DFT results

Q: What does r2SCAN meta-GGA give for melt-quenched amorphous Co27Ta15W58 (remark: a learned potential made the glass)?
A: The density is 16.5 g/cm³.

Task: estimate the r2SCAN meta-GGA result for Pt5 Si1 (space group C2/m, No. 12).
Answer: elastic constant (C11) 221 GPa, elastic constant (C12) 189 GPa, elastic constant (C13) 136 GPa, elastic constant (C22) 324 GPa, elastic constant (C23) 233 GPa and elastic constant (C33) 276 GPa

Q: What does r2SCAN meta-GGA give for K2Zn2(SO4)3 langbeinite?
A: The energy of formation is -1.8 eV per atom.

Task: estimate the r2SCAN+rVV10 result for C28H40NiO2P2 (space group P-1, No. 2).
Answer: energy above hull 136 meV/atom, cohesive energy 4.62 eV/atom and density 1.33 g/cm³

Q: What does r2SCAN+rVV10 give for Na4MnPu3Se8 (space group R-3m)?
A: The site moments (Mn) is 4.48 μB and the site moments (Pu) is 4.62 μB.

Q: What does PBEsol+SOC give for a two-dimensional structure of I3 Y1?
A: The ionization potential is 5.6 eV.

Task: estimate the r2SCAN+rVV10 result for glassy Zr0.62Ti0.38O2 (remark: a learned potential made the glass).
Answer: mean Born charge (O) -2.61 e, mean Born charge (Ti) 4.99 e and mean Born charge (Zr) 5.35 e

Task: estimate the HISS result for Al1 Na1 Se2 (space group C2/c, No. 15) (+0.8% isotropic strain within the (001) plane).
Answer: calculated smallest direct gap 4.066 eV

Q: What does GGA-PBEsol give for titanium substituting for hafnium in Hf2 Mg1 Ni9 (space group P4/mmm, No. 123) (1/8 substitution)?
A: The substitution energy is 0.1 eV.

Task: estimate the r2SCAN meta-GGA result for covellite CuS (space group P6_3/mmc, No. 194).
Answer: plasma frequency 3.43 eV, rms Fermi velocity 5.19 ×10⁵ m/s, resistivity times mean free path 21.9 ×10⁻¹⁶ Ω m², lowest plasma frequency 1.47 eV, highest plasma frequency 4.07 eV and resistivity times mean free path along best axis 15.6 ×10⁻¹⁶ Ω m²
Experiment gives CuS (P63/mmc) a plasma energy of 4.5 eV (nanostructure, Drude fit).

Q: What does PBEsol+DMFT give for TiAl3 (space group I4/mmm)?
A: The largest lasting moment of a d shell in the paramagnet is 0.127 μB and the largest instantaneous moment of a d shell is 1.668 μB.

Task: estimate the r2SCAN+rVV10 result for Bi1 Te2 Tl1 (space group P6_3/mmc, No. 194).
Answer: energy of formation -0.3 eV per atom

Q: What does r2SCAN meta-GGA give for Cr2 K3 Mn1 S6 (space group C2/m, No. 12)?
A: The energy above hull is 38 meV/atom, the cohesive energy is 3.74 eV/atom and the density is 3.13 g/cm³.

Q: What does r2SCAN+rVV10 give for Mn1 Sb1 Se4 (space group P2/m, No. 10)?
A: The rms displacement along one axis at 298 K (Mn) is 0.100 Å, the rms displacement along one axis at 298 K (Sb) is 0.106 Å and the rms displacement along one axis at 298 K (Se) is 0.108 Å.

Q: What does DFT-LDA give for ordered Zr3Al0.5Ga0.5N (space group Amm2, No. 38)?
A: The density of states within about 0.4 eV of the Fermi level is 0.624 states/eV per atom.

Q: What does HSE06 hybrid DFT give for Cs2Sc2Sb2O7 (space group P-3m1)?
A: The calculated least direct gap is 4.84 eV, the calculated band gap with spin-orbit coupling is 4.66 eV and the calculated least direct gap with spin-orbit coupling is 4.83 eV.